Simulation summary

Compound & Symmetry & Case & Method & Theoretical band gap [eV] & experiment \\
\hline
delafossite AgAlO2 & R-3m & +1% biaxial strain in the (0001) plane, other dimensions held & HSE & 2.82 & unstrained AgAlO2 (3-layer polytype, R-3m): band gap = 3.2 eV (powder, diffuse reflectance) \\